When tetragonal KLiLaTe4 (P4/nmm, #129) is calculated with r2SCAN+rVV10, the unscreened free-carrier plasma energy ħω_p is 4.62 eV, the minimum principal-axis bare plasma energy ħω_p,min is 0.06 eV, the lowest plasmon frequency is 2.23 eV, the spectral width of the transmission window above the plasmon is 0.00 eV and the fraction of incident sunlight absorbed by an opaque specimen is 50 %.
We ran r2SCAN on cubic ScRuIn3 (Pm-3m, #221) and found that its unscreened free-carrier plasma energy ħω_p is 2.98 eV, its lowest plasmon frequency is 13.82 eV, its fraction of incident sunlight absorbed by an opaque specimen is 47 %, its daylight transmission at 10 nm thickness is 25 % and its average imaginary part of the interband relative permittivity (800–2500 nm) is 26.
We ran r2SCAN+rVV10 on tetragonal SrPdBi2 (P4/nmm, #129) and found that its unscreened free-carrier plasma energy ħω_p is 5.04 eV, its minimum principal-axis bare plasma energy ħω_p,min is 1.82 eV, its lowest plasmon frequency is 2.68 eV, its spectral width of the transmission window above the plasmon is 0.00 eV, its plasmonic figure of merit −ε′/ε″ at 633 nm is 1.0 and its fraction of incident sunlight absorbed by an opaque specimen is 35 %.
We ran r2SCAN on orthorhombic ZrTiMn (Imma, #74) and found that its unscreened free-carrier plasma energy ħω_p is 2.41 eV, its minimum principal-axis bare plasma energy ħω_p,min is 2.11 eV, its lowest plasmon frequency is 8.59 eV, its fraction of incident sunlight absorbed by an opaque specimen is 42 %, its daylight transmission at 10 nm thickness is 21 % and its spectral width of the hyperbolic regime is 0.00 eV.
We ran r2SCAN on hexagonal BaCu2Sn (P63/mmc, #194) and found that its unscreened free-carrier plasma energy ħω_p is 3.99 eV, its minimum principal-axis bare plasma energy ħω_p,min is 2.65 eV, its lowest plasmon frequency is 10.41 eV, its plasmonic figure of merit −ε′/ε″ at 633 nm is 0.22, its fraction of incident sunlight absorbed by an opaque specimen is 48 % and its daylight transmission at 10 nm thickness is 37 %.
We ran r2SCAN on YCu3Zn (I4mm) and found that its unscreened free-carrier plasma energy ħω_p is 5.98 eV, its minimum principal-axis bare plasma energy ħω_p,min is 5.55 eV, its lowest plasmon frequency is 12.21 eV, its plasmonic figure of merit −ε′/ε″ at 633 nm is 1.6, its fraction of incident sunlight absorbed by an opaque specimen is 25 % and its daylight transmission at 10 nm thickness is 43 %.
We ran r2SCAN on Sc3Ni4Zn (R-3m) and found that its unscreened free-carrier plasma energy ħω_p is 5.23 eV, its minimum principal-axis bare plasma energy ħω_p,min is 5.15 eV, its lowest plasmon frequency is 13.74 eV, its plasmonic figure of merit −ε′/ε″ at 633 nm is 0.21, its fraction of incident sunlight absorbed by an opaque specimen is 39 % and its daylight transmission at 10 nm thickness is 41 %.
When orthorhombic LaAg2Zn (Cmcm, #63) is calculated with r2SCAN, the unscreened free-carrier plasma energy ħω_p is 4.41 eV, the minimum principal-axis bare plasma energy ħω_p,min is 4.35 eV, the lowest plasmon frequency is 10.17 eV, the plasmonic figure of merit −ε′/ε″ at 633 nm is 0.93, the fraction of incident sunlight absorbed by an opaque specimen is 31 % and the daylight transmission at 10 nm thickness is 37 %.
When tetragonal CuAu6In (P4/mmm, #123) is calculated with r2SCAN, the unscreened free-carrier plasma energy ħω_p is 7.90 eV, the minimum principal-axis bare plasma energy ħω_p,min is 7.78 eV, the plasmonic figure of merit −ε′/ε″ at 633 nm is 2.3, the fraction of incident sunlight absorbed by an opaque specimen is 22 %, the daylight transmission at 10 nm thickness is 46 % and the spectral width of the hyperbolic regime is 0.00 eV.
We ran r2SCAN on hexagonal elemental tantalum (P63/mmc, #194) and found that its unscreened free-carrier plasma energy ħω_p is 2.76 eV, its minimum principal-axis bare plasma energy ħω_p,min is 2.42 eV, its lowest plasmon frequency is 21.44 eV, its fraction of incident sunlight absorbed by an opaque specimen is 39 %, its daylight transmission at 10 nm thickness is 12 % and its spectral width of the hyperbolic regime is 0.00 eV. Measurements on Ta (Im-3m) find a plasma energy of 7.2 eV (295 K, Drude fit).
We ran r2SCAN on orthorhombic Ca6Cu2Al (Immm, #71) and found that its unscreened free-carrier plasma energy ħω_p is 2.29 eV, its minimum principal-axis bare plasma energy ħω_p,min is 1.73 eV, its lowest plasmon frequency is 10.18 eV, its plasmonic figure of merit −ε′/ε″ at 633 nm is 0.86, its fraction of incident sunlight absorbed by an opaque specimen is 34 % and its daylight transmission at 10 nm thickness is 45 %.
We ran r2SCAN on orthorhombic Pt3Cu4 (Imm2, #44) and found that its unscreened free-carrier plasma energy ħω_p is 5.26 eV, its minimum principal-axis bare plasma energy ħω_p,min is 3.64 eV, its plasmonic figure of merit −ε′/ε″ at 633 nm is 0.62, its fraction of incident sunlight absorbed by an opaque specimen is 30 %, its daylight transmission at 10 nm thickness is 24 % and its spectral width of the hyperbolic regime is 0.00 eV.
When tetragonal Cu5AuZn4 (P4/mmm, #123) is calculated with r2SCAN, the unscreened free-carrier plasma energy ħω_p is 8.56 eV, the minimum principal-axis bare plasma energy ħω_p,min is 7.94 eV, the lowest plasmon frequency is 12.67 eV, the plasmonic figure of merit −ε′/ε″ at 633 nm is 4.7, the fraction of incident sunlight absorbed by an opaque specimen is 18 % and the daylight transmission at 10 nm thickness is 53 %.
We ran r2SCAN on cubic Pr6Mg23C (Fm-3m, #225) and found that its unscreened free-carrier plasma energy ħω_p is 1.86 eV, its lowest plasmon frequency is 11.12 eV, its plasmonic figure of merit −ε′/ε″ at 633 nm is 0.39, its fraction of incident sunlight absorbed by an opaque specimen is 32 %, its daylight transmission at 10 nm thickness is 20 % and its average imaginary part of the interband relative permittivity (800–2500 nm) is 59.
When Y8ZnTe4S3 (R-3m) is calculated with r2SCAN+rVV10, the unscreened free-carrier plasma energy ħω_p is 2.65 eV, the minimum principal-axis bare plasma energy ħω_p,min is 2.06 eV, the lowest plasmon frequency is 16.36 eV, the fraction of incident sunlight absorbed by an opaque specimen is 55 %, the daylight transmission at 10 nm thickness is 52 % and the spectral width of the hyperbolic regime is 0.00 eV.
When rhombohedral Ti4NbC3N2 (R-3m, #166) is calculated with r2SCAN, the unscreened free-carrier plasma energy ħω_p is 5.20 eV, the minimum principal-axis bare plasma energy ħω_p,min is 3.89 eV, the lowest plasmon frequency is 12.58 eV, the fraction of incident sunlight absorbed by an opaque specimen is 45 %, the daylight transmission at 10 nm thickness is 51 % and the spectral width of the hyperbolic regime is 0.00 eV.
We ran r2SCAN on tetragonal Ca2Cu4InSn3 (P-4m2, #115) and found that its unscreened free-carrier plasma energy ħω_p is 5.71 eV, its minimum principal-axis bare plasma energy ħω_p,min is 5.48 eV, its lowest plasmon frequency is 12.54 eV, its plasmonic figure of merit −ε′/ε″ at 633 nm is 0.40, its fraction of incident sunlight absorbed by an opaque specimen is 36 % and its daylight transmission at 10 nm thickness is 38 %.
When monoclinic Ca2RhSb2 (C2/m, #12) is calculated with r2SCAN+rVV10, the unscreened free-carrier plasma energy ħω_p is 2.68 eV, the minimum principal-axis bare plasma energy ħω_p,min is 2.20 eV, the lowest plasmon frequency is 13.94 eV, the fraction of incident sunlight absorbed by an opaque specimen is 56 %, the daylight transmission at 10 nm thickness is 37 % and the spectral width of the hyperbolic regime is 0.00 eV.
When orthorhombic Ti3ZnB4 (Pmmm, #47) is calculated with r2SCAN, the unscreened free-carrier plasma energy ħω_p is 2.85 eV, the minimum principal-axis bare plasma energy ħω_p,min is 2.13 eV, the lowest plasmon frequency is 19.89 eV, the fraction of incident sunlight absorbed by an opaque specimen is 46 %, the daylight transmission at 10 nm thickness is 24 % and the spectral width of the hyperbolic regime is 0.00 eV.
We ran r2SCAN on gamma-brass Au5Zn8 and found that its unscreened free-carrier plasma energy ħω_p is 5.53 eV, its lowest plasmon frequency is 13.25 eV, its plasmonic figure of merit −ε′/ε″ at 633 nm is 0.45, its fraction of incident sunlight absorbed by an opaque specimen is 30 %, its daylight transmission at 10 nm thickness is 13 % and its average imaginary part of the interband relative permittivity (800–2500 nm) is 40.
When monoclinic La3Zn4Si2 (C2/m, #12) is calculated with r2SCAN, the unscreened free-carrier plasma energy ħω_p is 2.33 eV, the minimum principal-axis bare plasma energy ħω_p,min is 1.79 eV, the lowest plasmon frequency is 12.89 eV, the fraction of incident sunlight absorbed by an opaque specimen is 49 %, the daylight transmission at 10 nm thickness is 28 % and the spectral width of the hyperbolic regime is 0.00 eV.
We ran r2SCAN on hexagonal V2InC (P63/mmc, #194) and found that its unscreened free-carrier plasma energy ħω_p is 3.66 eV, its minimum principal-axis bare plasma energy ħω_p,min is 3.13 eV, its lowest plasmon frequency is 12.89 eV, its fraction of incident sunlight absorbed by an opaque specimen is 48 %, its daylight transmission at 10 nm thickness is 19 % and its spectral width of the hyperbolic regime is 0.00 eV.
When orthorhombic In2Ga4Al (Cmmm, #65) is calculated with r2SCAN, the unscreened free-carrier plasma energy ħω_p is 9.55 eV, the minimum principal-axis bare plasma energy ħω_p,min is 8.57 eV, the lowest plasmon frequency is 12.84 eV, the plasmonic figure of merit −ε′/ε″ at 633 nm is 3.3, the fraction of incident sunlight absorbed by an opaque specimen is 8 % and the daylight transmission at 10 nm thickness is 10 %.
We ran r2SCAN on Sc2NiAu (Fm-3m) and found that its unscreened free-carrier plasma energy ħω_p is 6.22 eV, its lowest plasmon frequency is 12.31 eV, its fraction of incident sunlight absorbed by an opaque specimen is 41 %, its daylight transmission at 10 nm thickness is 43 % and its average imaginary part of the interband relative permittivity (800–2500 nm) is 6.5.
When BaPd2Cu3 (P6/mmm) is calculated with r2SCAN, the unscreened free-carrier plasma energy ħω_p is 4.79 eV, the plasmonic figure of merit −ε′/ε″ at 633 nm is 0.22, the fraction of incident sunlight absorbed by an opaque specimen is 44 %, the daylight transmission at 10 nm thickness is 33 %, the spectral width of the hyperbolic regime is 0.00 eV and the average imaginary part of the interband relative permittivity (800–2500 nm) is 19.
We ran r2SCAN on Mg4PdAu5 (P4/mmm) and found that its unscreened free-carrier plasma energy ħω_p is 7.26 eV, its plasmonic figure of merit −ε′/ε″ at 633 nm is 1.6, its fraction of incident sunlight absorbed by an opaque specimen is 19 %, its daylight transmission at 10 nm thickness is 28 %, its spectral width of the hyperbolic regime is 0.00 eV and its average imaginary part of the interband relative permittivity (800–2500 nm) is 36.
We ran r2SCAN on LaYAl2 (Amm2) and found that its unscreened free-carrier plasma energy ħω_p is 2.27 eV, its minimum principal-axis bare plasma energy ħω_p,min is 2.06 eV, its lowest plasmon frequency is 12.22 eV, its fraction of incident sunlight absorbed by an opaque specimen is 47 %, its daylight transmission at 10 nm thickness is 28 % and its spectral width of the hyperbolic regime is 0.00 eV.
We ran r2SCAN on cubic Ta6AlSn (Pm-3, #200) and found that its unscreened free-carrier plasma energy ħω_p is 4.14 eV, its lowest plasmon frequency is 19.51 eV, its fraction of incident sunlight absorbed by an opaque specimen is 41 %, its daylight transmission at 10 nm thickness is 17 % and its average imaginary part of the interband relative permittivity (800–2500 nm) is 33.
We ran r2SCAN on La2Au4InAl3 (P-4m2) and found that its unscreened free-carrier plasma energy ħω_p is 4.86 eV, its minimum principal-axis bare plasma energy ħω_p,min is 3.66 eV, its lowest plasmon frequency is 11.61 eV, its plasmonic figure of merit −ε′/ε″ at 633 nm is 0.26, its fraction of incident sunlight absorbed by an opaque specimen is 39 % and its daylight transmission at 10 nm thickness is 30 %.
We ran r2SCAN on orthorhombic Mg5Cu6Zn (Immm, #71) and found that its unscreened free-carrier plasma energy ħω_p is 7.33 eV, its minimum principal-axis bare plasma energy ħω_p,min is 6.65 eV, its lowest plasmon frequency is 12.29 eV, its plasmonic figure of merit −ε′/ε″ at 633 nm is 0.51, its fraction of incident sunlight absorbed by an opaque specimen is 20 % and its daylight transmission at 10 nm thickness is 19 %.
We ran r2SCAN on SrZn2 (Imma) and found that its unscreened free-carrier plasma energy ħω_p is 3.77 eV, its minimum principal-axis bare plasma energy ħω_p,min is 3.51 eV, its lowest plasmon frequency is 10.81 eV, its plasmonic figure of merit −ε′/ε″ at 633 nm is 0.21, its fraction of incident sunlight absorbed by an opaque specimen is 35 % and its daylight transmission at 10 nm thickness is 24 %.
When orthorhombic Zr2AgC (Cmcm, #63) is calculated with r2SCAN, the unscreened free-carrier plasma energy ħω_p is 3.03 eV, the minimum principal-axis bare plasma energy ħω_p,min is 2.49 eV, the lowest plasmon frequency is 14.85 eV, the plasmonic figure of merit −ε′/ε″ at 633 nm is 0.10, the fraction of incident sunlight absorbed by an opaque specimen is 47 % and the daylight transmission at 10 nm thickness is 33 %.